First-principles data

When TiNiSi (space group F-43m) (P = 5 GPa) is calculated with GGA-PBEsol, the lowest zone-center optical phonon frequency (negative if imaginary) is 319.8 cm^-1, the mean phonon thermal conductivity κ_ph at a temperature of 300 K is 41.88 W/(m·K) and the average lattice thermal conductivity of the isotopically pure crystal at 300 K is 47.72 W/(m·K).

When hexagonal NiSb (+3% [0001] uniaxial strain, lateral dimensions fixed) is calculated with GGA-PBEsol, the lowest zone-center optical phonon frequency (negative if imaginary) is 130.1 cm^-1, the phonon-limited in-plane resistivity ρ_ab at 300 K is 8.611 μΩ-cm, the c-axis electron-phonon resistivity at 300 K is 10.81 μΩ-cm, the total EPC strength λ is 0.286 and the mean free path of electrons at 300 K is 11.16 nm.

We ran GGA-PBEsol on WVC2 (space group P-4m2) and found that its lowest zone-center optical phonon frequency (negative if imaginary) is 127.6 cm^-1.

We ran GGA-PBEsol on BNO4 (space group I-4) and found that its lowest zone-center optical phonon frequency (negative if imaginary) is 304.9 cm^-1, its mean phonon thermal conductivity κ_ph at a temperature of 300 K is 73.91 W/(m·K), its κ_L (⊥ c, 300 K) is 73.30 W/(m·K), its κ_ph ∥ c at 300 K is 75.14 W/(m·K) and its average lattice thermal conductivity of the isotopically pure crystal at 300 K is 74.53 W/(m·K).

When RhO2 (space group P42/mnm) (same cell size and shape as IrO2) is calculated with GGA-PBEsol, the lowest zone-center optical phonon frequency (negative if imaginary) is 167.1 cm^-1, the phonon-limited in-plane resistivity ρ_ab at 300 K is 10.25 μΩ-cm, the c-axis electron-phonon resistivity at 300 K is 13.04 μΩ-cm, the total EPC strength λ is 0.171 and the mean free path of electrons at 300 K is 11.28 nm. Measurements on RhO2 (P42/mnm) find a resistivity of 80 μΩ cm (film, 295 K).

We ran SevenNet-0 (machine-learned potential) on ScTi2BiO6 (space group R3) (remark: doubtful: it relaxed to a cell whose proportions differ from the given one's by over 8%) and found that its lowest zone-center optical phonon frequency (negative if imaginary) is 79.46 cm^-1.

We ran GGA-PBEsol on ordered Ta0.5Nb0.5Ru (space group P4/mmm) and found that its lowest zone-center optical phonon frequency (negative if imaginary) is 110.0 cm^-1.

When PbAs2O6 (space group P-31m) (same cell size and shape as PbSb2O6) is calculated with PET-OMAD-S (machine-learned potential), the lowest zone-center optical phonon frequency (negative if imaginary) is 44.94 cm^-1.